Simulation summary

- InAlTe3 (Cc), Fe on In's site: r2SCAN+rVV10 with HSE06 band edges unpaired-spin count for q = 0 5, unpaired-spin count for q = -1 4
- LiMnPO4 (Pnma): r2SCAN+D3 (remark: D3 may have made this false) atomic volume 10.6 Å³/atom [experimental value: volume 10.81 Å³/atom (diffraction)]
- Ge5Si2C (Cm): SOGGA11 average DOS within approximately ±0.4 eV of the Fermi level 0.100 states/eV per atom
- BaLa2S4 (Pnma): r2SCAN+rVV10 mean onsite force constant of the barium atoms 72 N/m, mean onsite force constant of the lanthanum atoms 127 N/m, mean onsite force constant of the sulfur atoms 84 N/m
- Sc2C (P-3m1), Ag substituting for Sc, 5.56% Ag: BEEF-vdW average DOS within approximately ±0.4 eV of the Fermi level 0.747 states/eV per atom
- hexagonal Laves phase ScOs2: rVV10 enthalpy of formation -0.37 eV atom⁻¹
- lawrencite (FeCl2) (R-3m): r2SCAN+rVV10 spin moment per Fe atom 3.53 μB [experimental value: ordered moment 4.5 μB (for Fe)]
- IrPd3Sn4 (Pm): DFT-r2SCAN resistivity–mean free path product along the worst axis 36.5 ×10⁻¹⁶ Ω m²
- (20-21)-oriented V3C surface (P6322): DFT-r2SCAN E_vac − E_F 3.74 eV
- V2O2(AsO4) (P212121): r2SCAN+U energy above hull (E_hull) 0.0 meV per atom, density 4.55 g/cm³
- NdRh3Si2 (P6/mmm): DFT-r2SCAN mean Bader effective charge Q_B of Nd 1.68 e, mean Bader effective charge Q_B of Rh -0.92 e, mean Bader effective charge Q_B of Si 0.54 e
- Mg2MnAl3S8 (R-3m): DFT-r2SCAN magnetic moment 0.29 μB per atom
- CaSO3 (Ama2): r2SCAN shifted to the HSE06 gap photon energy at which the direct absorption coefficient reaches 1 μm⁻¹ 6.36 eV, calculated E_onset − E_g 0.05 eV, photon energy at which the direct absorption coefficient reaches 10 μm⁻¹ 6.65 eV, α at 589 nm (direct transitions only) 0.00 per μm, ideal solar cell efficiency η (thickness L = 0.5 μm, direct absorption) 0.0 %
- ScCuAs2 (I4/mmm): DFT-r2SCAN average interband dielectric loss factor ε″ over the 800–2500 nm band 19
- Cs2LiAgBr2Cl2 (Pmm2): r2SCAN+D3(BJ) enthalpy of formation -1.78 eV atom⁻¹
- CaNiSb (Pnma): DFT-r2SCAN resistivity–mean free path product along the worst axis 29.6 ×10⁻¹⁶ Ω m²
- La2Al4O9 (Pbam): DFT-r2SCAN (remark: has imaginary modes) clamped-ion dielectric permittivity ε(∞) 3.54, refractive index 1.88, refractive index anisotropy (Δn) 0.081, below-bandgap Fresnel reflectance 0.094, electronic polarizability α_e 19.9 Å³ per formula unit, largest ω_LO among the polar modes 980 cm^-1
- foordite (SnNb2O6), geometry optimized with r2SCAN: QSGW with the vertex calculated bandgap 3.31 eV [experimental value: band gap 2.4 eV]
- Y6NiGe2 (P-62m), +2% biaxial strain in the (10-10) plane: PET-OMAD-S (machine-learned potential) atomic volume 24.6 Å³/atom
- TlScGeCl6 (P312): r2SCAN+rVV10 energy above hull (E_hull) 41 meV per atom, cohesive energy per atom 3.74 eV atom⁻¹, density 3.40 g/cm³, E_form (SOC) -1.664 eV atom⁻¹
- Cd2GeSiP4 (I-4), interstitial H, in the growth that favours it most: r2SCAN with HSE06 band edges ΔE_f(q = +1) with the Fermi energy at the VBM 0.54 eV, ΔE_f(q = -1) with the Fermi energy at the VBM 3.19 eV
- Au (111) deposited on ThO2 (110): r2SCAN+rVV10 interfacial separation 2.71 Å
- Ta2Ru3Si2 (R3m): DFT-r2SCAN energy spacing of the two uppermost valence bands 0.00 eV
- Gd2Pt (Pnma): DFT-r2SCAN unscreened free-carrier plasma energy ħω_p 2.78 eV, minimum Drude plasma frequency over polarization directions 2.29 eV, lowest plasmon energy 12.64 eV, plasmonic FOM (−Re ε/Im ε) at 633 nm 0.14, solar absorptivity of the opaque material 48 %, daylight transmittance of a 10 nm film 35 %